Computed values

crystal & symmetry & system & method & result & expt. \\
\hline
Mg-Rh-Ir compound MgRh14Ir & #123 & - & r2SCAN & σ_abs/V for a small spherical nanoparticle in water at λ = 400–700 nm 7.1 μm²/μm³; σ_abs/V for a small spherical nanoparticle in water at λ = 700–1350 nm 1.5 μm²/μm³ & - \\
Ni-Zn compound NiZn7 & #225 & - & r2SCAN & average partial charge on nickel by Bader partitioning -0.26 e; average partial charge on zinc by Bader partitioning 0.04 e & - \\
Au-Sn compound Au5Sn & #155 & - & r2SCAN & cell length a 5.130 Å; c-axis lattice parameter 14.52 Å; crystal density 16.61 g cm⁻³; average nearest-neighbor distance ⟨d_NN⟩ 2.930 Å & a = 5.092, c = 14.333 Å (diffraction), density = 17.08 g/cm³ (ζ', hcp) \\
Ti-Ta compound Ti5Ta & #189 & - & HSE12s & min. optical phonon freq. at Γ (imag. as negative) 84.03 cm⁻¹ & - \\
ordered RuBr0.5Cl2.5 & #59 & - & r²SCAN+rVV10 & magnetization M 0.09 μB per atom & - \\
RbCdIrBr6 (rubidium cadmium iridium bromide) & #149 & - & HSE06 & highest phonon frequency at q = 0 for the cell used in the calculation 224.8 cm⁻¹ & - \\
ordered Ge0.75Si0.25 & #115 & (100) surface plane, 2 Ge termination above GeSi & r2SCAN & electron work function 4.86 eV & - \\
terbium niobate & #13 & - & r²SCAN, at 300 K with vibrations & vibrationally corrected r²SCAN volume at 300 K 12.43 A^3/atom & TbNbO4 (C2/c): volume = 12.99 Å³/atom (296 K, diffraction) \\
TaMo4 & I4/mmm & - & r2SCAN & average partial charge on tantalum by Bader partitioning 0.61 e; average partial charge on molybdenum by Bader partitioning -0.15 e & - \\
Co-Ga-Al compound CoGa2Al6 & #71 & - & r2SCAN & Drude plasma energy ħΩ_p 4.72 eV; Fermi velocity v_F (rms) 8.50 ×10⁵ m/s; ρ_0λ product 20.9 ×10⁻¹⁶ Ω m²; minimum plasma energy ħω_p 4.55 eV; maximum Drude plasma frequency 4.98 eV; ρ × λ (best axis) 19.3 ×10⁻¹⁶ Ω m² & - \\
ordered PbSe0.8Te0.2 & #166 & (0001) in-plane biaxial strain of -1% & SevenNet-0 (machine-learned potential) & E_strained − E_unstrained 0.880 meV/atom; direction-averaged in-plane stress σ_ip (positive for tension) -0.455 GPa & - \\
TlBiPa2O8 (thallium bismuth protactinium oxide) & #82 & - & r2SCAN & energy offset between the first and second valence bands 1.13 eV & - \\
CuNiSbS4 & #74 & - & r2SCAN & ratio of bulk to shear moduli (K/G) 1.94; longitudinal wave speed c_L 5.50 km s⁻¹; shear sound velocity 3.04 km s⁻¹; Debye-averaged speed of sound 3.39 km s⁻¹; characteristic Debye temperature Θ 381 K; minimum lattice contribution to the thermal conductivity 0.92 W m⁻¹ K⁻¹ & - \\
Ti5Te4 & I4/m & - & HSE06 & density of electronic states g(E) within roughly 0.2 eV on either side of the Fermi level 0.484 states/eV per atom & - \\
Ni-Fe compound Ni3Fe & #139 & constrained to the Ni3Al lattice & r²SCAN+rVV10 & computed electronic band gap 0.00 eV & - \\
Fe3Co4 & I4/mmm & - & r2SCAN & ΔH_f -0.19 eV per atom & - \\